At the WC level, cubic SrZrO3 [Pm-3m] (+3% biaxial strain in the (111) plane) shows a hole conductivity effective mass (directional harmonic mean) of 1.299 m₀, a total energy per atom referenced to zero strain of 22.00 meV atom⁻¹ and an average in-plane normal stress (+ tensile, − compressive) of 8.088 GPa. At the r²SCAN level, L12 Au3Pd [Pm-3m] shows a mean Fermi speed of 9.399 10⁵ m/s, a direction-averaged ωp of 7.302 eV and a ⟨ρλ⟩ (orientational average) of 9.889 10⁻¹⁶ Ω m². At the EAM (force field) level, L10 NiCu [P4/mmm] (-0.8% biaxial strain in the (001) plane) shows a total energy per atom referenced to zero strain of 0.875 meV atom⁻¹ and an average in-plane normal stress (+ tensile, − compressive) of -1.552 GPa. According to r²SCAN, BeZn2AsP [R3m] has an E_form of -0.2 eV per atom. At the vdW-DF-cx level, ZrAs2S5 [C2] (no spin) shows a ρ of 3.74 g/cc. According to HSE06, Pr2SnS5 [Pbam] (remark: 4f levels left out) has a calculated energy gap of 0.6 eV. At the r²SCAN level, Pd2B [Pnma] shows an E_form of -0.1 eV per atom. According to PBE, LaZn5 [P6/mmm] has an E_form of -0.3 eV per atom. In the lab, it shows a formation enthalpy of -188.4 kJ/mol (powder, 298 K, solution calorimetry in liquid tin).